Computed values

[HSE06 + spin-orbit coupling] B1 La3 O9 Te1 (#173), electrons in the conduction band: Seebeck coefficient at 300 K and a carrier concentration of 1e+18 cm⁻³ = -488 μV/K, Seebeck coefficient at 300 K and a carrier concentration of 1e+19 cm⁻³ = -293 μV/K, Seebeck coefficient at 300 K and a carrier concentration of 1e+20 cm⁻³ = -122 μV/K, Seebeck coefficient at 300 K and a carrier concentration of 1e+21 cm⁻³ = -27 μV/K
[LDA+U] fluorite TbO2, 4f electrons not frozen in the core: V/N = 12 A^3/atom [observed: volume = 11.85 Å³/atom (diffraction)]
[MS1] S1 Zr1(100) surface (#129), film 16.1 angstroms in thickness: DOS near EF (about ±0.2 eV) = 0.491 states/eV per atom
[DFT-r2SCAN] Au1 Ga3 Zr4 (#25): second-order elastic constant C44 = 63.1 GPa, second-order elastic constant C55 = 58.7 GPa, second-order elastic constant C66 = 121 GPa
[DFT-r2SCAN] Au2 Ba1 Ge2 Y1 (#164): maximum ρλ over the transport axes = 23.6 ×10⁻¹⁶ Ω m²
[DFT-r2SCAN] Cs1 O2 Sc1 (#166): shear modulus G = 58 GPa, Young's modulus E = 146 GPa
[r²SCAN+rVV10] Cl6 Cu1 In1 Rb2 (#225): m*_DOS (electrons) = 0.27 m_e, 300 K effective density of conduction-band states NC = 3.6e+18 cm⁻³, energy separation to the next conduction band = 4.02 eV, mh* = 1.3 m_e, hole DOS mass mdh = 6.9 m_e, Nv at 300 K = 4.5e+20 cm⁻³
[r²SCAN+rVV10] C10H13ClN4O (Cc): hole effective mass along the b axis = 3.8 m_e, hole effective mass mh* at 6° from [001] = 9.6 m_e
[DFT-r2SCAN] Ir1 Ru2 (#8): DOS at EF = 0.79 per eV per atom
[DFT-HSE06] Cs3Tl3CuBr8 (C2/m): largest sphere-integrated Cu moment magnitude = 0.58 μB
[HSE06+D3] Zr4S7Se (Cm), sheet, 3 layers (remark: doubtful): surface electron affinity χ = 5.1 eV
[DFT-r2SCAN] F5 K1 O1 Rb2 Zr1 (#107): lowest Γ-point phonon frequency excluding acoustic modes (imaginary reported as negative) = -70.66 cm⁻¹, average ε∞ = 2.164, polarization-averaged long-wavelength refractive index = 1.471, birefringence n∥ − n⊥ relative to the optic axis = 0.047
[MACE-MPA-0+D3(BJ) (machine-learned potential)] Hf2 Pt1 S3 Se3 (#8): V/N = 22 A^3/atom
[r²SCAN+U] Mn1 O6 Sc2 V1 (#1): upper bound on the polarization switching barrier = 165 meV/atom
[r²SCAN+rVV10] Bi1 Cd1 I1 Se2 (#12): second-order elastic constant C46 = 4.6 GPa
[DFT-r2SCAN] F1 Na5 O16 Si4 Tb4 (#82): second-order elastic constant C16 = -6.0 GPa
[r²SCAN with HSE06 band edges] monoclinic LaTaO4 (#14), interstitial O (remark: further charges may be stable): ZPL energy for hole capture by the -2 charge state = 2.52 eV, Franck-Condon shift dFC for capture of a hole by a center of charge -2 = 1.66 eV, PL peak position for radiative hole capture by the -2 charge state = 0.85 eV, PL FWHM (300 K, hole capture, initial charge -2) = 0.71 eV
[DFT-r2SCAN] Ca1 Sn1 (#139): tin electric field gradient (Vzz) = -17.7 ×10²¹ V/m², EFG asymmetry parameter η at the Sn site = 0.31
[DFT (LDA)] TiBi2 (Fddd), (010) surface, 5.1 Å film: DOS near EF (about ±0.2 eV) = 0.976 states/eV per atom
[r²SCAN0] Cd2Zn2S3Se (Cmm2), +3.6% uniaxial strain along [010], other dimensions held: computed Eg = 3.0 eV
[DFT-r2SCAN] Ir1 Ni3 (#59): computed Eg = 0.0 eV
[DFT-r2SCAN] Al2 Au10 Bi1 (#69): intensity reflection coefficient at 450 nm = 62 %, intensity reflection coefficient at 550 nm = 71 %, intensity reflection coefficient at 633 nm = 72 %, intensity reflection coefficient at 650 nm = 73 %
[r²SCAN+rVV10] As4 Ba4 O3 Zn5 (#119): ΔHf = -1.4 eV atom⁻¹
[r²SCAN + spin-orbit coupling] rock-salt PbTe (Fm-3m) (remark: The undoped crystal's own electrons and holes change the coefficient by 10 μV/K or more up to 10¹⁸ per cm³ at 300 K, up to 10¹⁹ at 600 K and up to 10²⁰ at 900 K, and the second set's often at heavier doping and lower temperature too. Those values hang on the gap, and on giving electrons and holes the same relaxation time. r2SCAN usually makes a gap too narrow. HSE06 gives these bands a gap of 0.19 eV): Seebeck coefficient S of the undoped material at 300 K = -29 μV/K, Seebeck coefficient S of the undoped material at 600 K = -17 μV/K, Seebeck coefficient S of the undoped material at 900 K = -1 μV/K
[N12] O7 Sr1 V3 (#59): maximum site-projected spin moment = 0.969 μB
[DFT-r2SCAN] Ag5Zn6Ga (Immm) (remark: metallic, and in good metals electrons carry most of the heat): B/G = 4.48, longitudinal elastic wave velocity (vl) = 3.82 km/s, speed of sound (transverse waves) = 1.58 km/s, average acoustic velocity = 1.79 km/s, T_Debye = 214 K, minimum lattice thermal conductivity κ_min = 0.62 W/(m·K)
[r²SCAN+rVV10] SrAg2SeS (I4cm) (remark: has imaginary modes): wavenumber of the most imaginary phonon mode = -42 cm⁻¹, phonon cutoff frequency = 241 cm⁻¹, maximum ωLO(Γ) = 241 cm⁻¹
[DFT-PBEsol] CrCdO6I (P312): maximum site-projected spin moment = 2.532 μB
[DFT-HSE06] monoclinic HfO2, complex of a Hf vacancy and the Li interstitial (remark: the atom fills the vacancy; v_Hf(-4) may not be converged): binding energy (V_Hf[4-] + Li_i[+] -> (V_Hf-Li_i)[3-], energy cost of separating the pair) = 3.91 eV
[r²SCAN+rVV10] CaYAsSe (R3m): constant-volume specific heat capacity at 298 K = 0.336 kJ/(kg K)
[r²SCAN+SOC] Pb3 Se1 Te3 Zn1 (#38): computed min. direct gap = 0.706 eV
[DFT-r2SCAN] Ni2 Sc2 Si1 (#71): PDOS(EF) of scandium 3d orbitals per eV per atom of Sc = 1.01, PDOS(EF) of nickel 3d orbitals per eV per atom of Ni = 0.34, PDOS(EF) of silicon 3p orbitals per eV per atom of Si = 0.33